{"compound": "Mg4RhPtSi2", "space_group": "P-6m2", "method": "PBEsol with spin–orbit coupling", "electron-phonon coupling parameter λ_ep": 0.17, "percentage of the electron-phonon coupling constant λ from the three lowest branches [%]": 24, "superconducting critical temperature T_c [K]": 0.00, "superconducting critical temperature T_c (anisotropic calculation) [K]": 0.00, "γ (with electron-phonon mass enhancement) [mJ/(K² mol of formula units)]": 3.9, "spin-summed Fermi-level DOS [per eV per atom]": 0.17}
{"compound": "CaZn5", "space_group": "P6/mmm", "method": "DFT (r2SCAN)", "electron-phonon coupling parameter λ_ep": 0.44, "percentage of the electron-phonon coupling constant λ from the three lowest branches [%]": 31, "superconducting critical temperature T_c [K]": 0.45, "superconducting critical temperature T_c (anisotropic calculation) [K]": 0.49, "McMillan superconducting critical temperature [K]": 0.51, "Allen-Dynes superconducting critical temperature [K]": 0.52}
{"compound": "Ni2Pt", "space_group": "Cmcm", "method": "DFT (PBEsol)", "EPC constant λ for minority-spin electrons": 0.39, "transport EPC parameter in the minority spin channel": 0.42}
{"compound": "LaPtGe", "space_group": "I41md", "method": "PBEsol with spin–orbit coupling", "electron-phonon coupling parameter λ_ep": 0.86, "percentage of the electron-phonon coupling constant λ from the three lowest branches [%]": 39, "superconducting critical temperature T_c [K]": 4.3, "superconducting critical temperature T_c (anisotropic calculation) [K]": 4.5, "McMillan superconducting critical temperature [K]": 4.5, "Allen-Dynes superconducting critical temperature [K]": 4.7, "experiment": "electron–phonon coupling constant = 0.67 (tetragonal LaPtSi-type, ordered ternary variant of alpha-ThSi2, by McMillan's formula, specific heat and Tc), superconducting temperature = 3.53 K (tI12 (LaPtSi type))"}
{"compound": "PrNi₂B₂C", "space_group": "I4/mmm", "method": "DFT (r2SCAN)", "electron-phonon coupling parameter λ_ep": 0.35, "percentage of the electron-phonon coupling constant λ from the three lowest branches [%]": 29, "T_c (superconducting, no 4f moments) [K]": 0.14, "anisotropic superconducting T_c neglecting 4f magnetic moments [K]": 0.45, "McMillan T_c neglecting 4f magnetic moments [K]": 0.16, "superconducting transition temperature from the Allen–Dynes equation without 4f moments [K]": 0.16}
{"compound": "CaIrGe₃", "space_group": "I4mm", "method": "PBEsol with spin–orbit coupling", "electron-phonon coupling parameter λ_ep": 0.47, "percentage of the electron-phonon coupling constant λ from the three lowest branches [%]": 41, "superconducting critical temperature T_c [K]": 0.67, "superconducting critical temperature T_c (anisotropic calculation) [K]": 0.68, "McMillan superconducting critical temperature [K]": 0.78, "Allen-Dynes superconducting critical temperature [K]": 0.80}
{"compound": "Mn₃FeB₄", "space_group": "Pm", "method": "DFT (PBEsol)", "EPC constant λ for minority-spin electrons": 0.43, "transport EPC parameter in the minority spin channel": 0.45}
{"compound": "Fe₂Ir", "space_group": "Cmcm", "method": "DFT (PBEsol)", "EPC constant λ for minority-spin electrons": 0.86, "transport EPC parameter in the minority spin channel": 0.86}
{"compound": "Hf₂Pd", "space_group": "I4/mmm", "method": "DFT (r2SCAN)", "electron-phonon coupling parameter λ_ep": 0.36, "percentage of the electron-phonon coupling constant λ from the three lowest branches [%]": 54, "superconducting critical temperature T_c [K]": 0.00, "superconducting critical temperature T_c (anisotropic calculation) [K]": 0.15, "γ (with electron-phonon mass enhancement) [mJ/(K² mol of formula units)]": 5.4, "spin-summed Fermi-level DOS [per eV per atom]": 0.56}
{"compound": "CaNiRuB₂", "space_group": "I4̄m2", "method": "DFT (r2SCAN)", "electron-phonon coupling parameter λ_ep": 0.17, "percentage of the electron-phonon coupling constant λ from the three lowest branches [%]": 43, "superconducting critical temperature T_c [K]": 0.00, "superconducting critical temperature T_c (anisotropic calculation) [K]": 0.00, "γ (with electron-phonon mass enhancement) [mJ/(K² mol of formula units)]": 1.9, "spin-summed Fermi-level DOS [per eV per atom]": 0.13}
{"compound": "Y₂Cu₂Te", "space_group": "P6̄m2", "method": "DFT (r2SCAN)", "electron-phonon coupling parameter λ_ep": 0.42, "percentage of the electron-phonon coupling constant λ from the three lowest branches [%]": 42, "superconducting critical temperature T_c [K]": 0.26, "superconducting critical temperature T_c (anisotropic calculation) [K]": 0.34, "McMillan superconducting critical temperature [K]": 0.32, "Allen-Dynes superconducting critical temperature [K]": 0.32}